DFT results

NiV2F12 in R-3, #148; r2SCAN+U+rVV10; sliding barrier ΔE_slide 1.47 meV/Å^2; energy barrier for interlayer sliding at the more resistant gap if two exist 1.47 meV/Å^2
TlCdSbCl6 in P312; r2SCAN; lowest zone-center optical phonon frequency (negative if imaginary) 14.37 cm⁻¹; average ε∞ 3.524; mean long-wavelength refractive index 1.877; optical birefringence (extraordinary minus ordinary) -0.081
AuAlS2 in C2/c, +1.5% biaxial strain in the (001) plane; PBEsol; strain energy Es 3.228 meV atom⁻¹; mean biaxial stress (tension positive) 1.868 GPa
Sr2NbO3N in Cmcm, #63; r2SCAN; convex hull distance ΔE_hull 0.0 meV atom⁻¹; E_coh 6.03 eV atom⁻¹; calculated density 5.29 g cm⁻³
C2H8N10 in P2_1/c, #14; r2SCAN+rVV10; atomic volume 8.9 Å^3/atom; vs experiment: volume 9.38 Å³/atom (150 K, diffraction)
Hg5ZnSe3Te3 in P3m1, #156; PBE0; calculated E_gap 0.45 eV
InSn4Te5 in R-3m, #166; r2SCAN+rVV10 (remark: metallic, and in good metals electrons carry most of the heat); K/G 1.90; vl 3.48 km/s; S-wave velocity VS 1.94 km/s; mean sound speed 2.16 km/s; T_Debye 204 K; minimum lattice thermal conductivity 0.41 W m⁻¹ K⁻¹
VBrCl in P3m1, #156; HSE06+D3(BJ) (remark: not the ground state); lowest zone-center optical phonon frequency (negative if imaginary) 160.3 cm⁻¹
Ba3Zn3AsP2H3 in R3, #146; PBEsol; heat of formation -0.75 eV atom⁻¹
Sr2InRuO6 in C2/m, #12; r2SCAN; effective mass of electrons 2.80 m_e
MgSn2O5 in Cmcm, Mg on Sn's site, in the growth that favours it most; r2SCAN with HSE06 band edges (remark: further charges may be stable); defect formation energy E^f for a mid-gap Fermi level 2.69 eV
Ga2Al2BN5 in Imm2, #44, silicon atom occupying a nitrogen lattice site (site 1 of 5), x_Si = 10%; PBEsol; calculated E_LUMO − E_HOMO 0.000 eV
V4ZnC2As in P-6m2, -1.5% uniaxial strain along [11-20]; r2SCAN+D3(BJ)-ATM; density of states within about 0.2 eV of the Fermi energy 0.505 states/eV per atom; strain energy Es 2.388 meV atom⁻¹; tension-positive uniaxial stress -4.484 GPa
ScGe2SbSe5 in Cm, #8; PET-OMat-S (machine-learned potential); lowest zone-center optical phonon frequency (negative if imaginary) -40.65 cm⁻¹
Rb7CuAu4O2 in Immm; r2SCAN; heat of formation -0.67 eV atom⁻¹
BaIrGa in P4/nmm, #129, start: HSE06; G₀W₀@HSE06 with spin-orbit coupling; energy margin of the class assignment at the G0W0 level 0.42 eV; E_inv (G0W0, negative for inverted bands) 0.42 eV; lasting inversion energy E_inv at the G_0W_0 level 0.42 eV